{"compound": "NaInSe2", "space_group": "R-3m", "method": "r2SCAN+rVV10", "ρ [g cm⁻³]": 5.19, "energy relative to the most stable decomposition products [meV per atom]": -63, "cohesive energy Ec [eV/atom]": 3.31}
{"compound": "Na2ZnGeO4", "space_group": "Pmm2, orthorhombic", "method": "PBEsol", "calculated VBM–CBM gap [eV]": 0.00}
{"compound": "copper rhodium oxide (CuRhO2)", "space_group": "P63/mmc, hexagonal", "method": "r²SCAN", "ΔEf [eV/atom]": -0.80}
{"compound": "SrGa2 intermetallic", "space_group": "P6/mmm, hexagonal", "method": "PBE+rVV10L", "N(E) within ~0.2 eV of EF [states/eV per atom]": 0.466, "mean Fermi velocity ⟨vF⟩ [10⁵ m/s]": 5.204}
{"compound": "B1 BaSe", "method": "GW (G0W0 from PBE)", "calculated Eg^dir [eV]": 3.313, "experiment": "smallest direct gap = 3.66 eV (NaCl type, single crystal, 2 K, direct gap at X point)"}
{"compound": "lithium titanium vanadium oxide (LiTiVO4)", "space_group": "P41, tetragonal", "method": "r2SCAN+U", "ρ [g cm⁻³]": 3.85, "energy relative to the most stable decomposition products [meV per atom]": -7}
{"compound": "aluminum antimonide (AlSb)", "space_group": "F-43m, cubic", "system": "+3% strain along [001], no Poisson relaxation", "method": "PBEsol+SOC", "elastic strain energy [meV per atom]": 6.371, "σ_uniaxial (tensile > 0) [GPa]": 2.336}
{"compound": "AlOBr", "space_group": "Pmmn, orthorhombic", "method": "HSE06", "calculated VBM–CBM gap [eV]": 5.50}
{"compound": "IrBeAl intermetallic", "space_group": "Fdd2, orthorhombic", "method": "r²SCAN", "ρ [g cm⁻³]": 10.52, "cohesive energy Ec [eV/atom]": 5.61, "density of states at the Fermi level [per eV per atom]": 0.04}
{"compound": "LiSCN", "space_group": "C2/m, monoclinic", "method": "r2SCAN, of the electrons alone, at long wavelengths", "birefringence Δn": 0.440, "n": 1.702}
{"compound": "rock-salt CoO", "space_group": "Fm-3m, cubic", "system": "double counting: following, kelvin: 600", "method": "PBEsol+DMFT at 600 K, paramagnetic", "DMFT band gap in the paramagnetic phase [eV]": 3.2, "largest long-lived local moment along one axis in paramagnetic DMFT [μB]": 2.9, "largest equal-time local moment ⟨m_z²⟩^(1/2) from dynamical mean-field theory (DMFT) [μB]": 2.89}
{"compound": "LaAg2In", "space_group": "Fm-3m", "method": "r²SCAN", "volume [Å^3/atom]": 23.3, "experiment": "volume = 22.90 Å³/atom (diffraction)"}
{"compound": "HoAuPb intermetallic", "space_group": "F-43m, cubic", "method": "r²SCAN", "ΔEf [eV/atom]": -0.81}
{"compound": "potassium zinc antimonide (KZnSb)", "space_group": "P-6m2, hexagonal", "system": "(0001) plane strained biaxially by +1.5%", "method": "PET-MAD-S 1.6 (machine-learned potential)", "volume [Å^3/atom]": 32.1, "experiment": "unstrained KZnSb (P63/mmc): volume = 31.24 Å³/atom (diffraction)"}
{"compound": "Mg3TiO2N2", "space_group": "Fmm2, orthorhombic", "method": "r2SCAN+rVV10", "ρ [g cm⁻³]": 3.89, "cohesive energy Ec [eV/atom]": 5.44}
{"compound": "α-Mg", "system": "(0001) plane strained biaxially by +1.5%", "method": "PBE+D3", "remark": "without LO-TO splitting", "highest-frequency Γ mode without LO–TO splitting [1/cm]": 259, "experiment": "unstrained Mg (hcp, P63/mmc): highest zone-centre phonon = 7.23 THz, or 241 cm⁻¹ (290 K, Γ3+ mode, from force-constant fit to measured phonon data)"}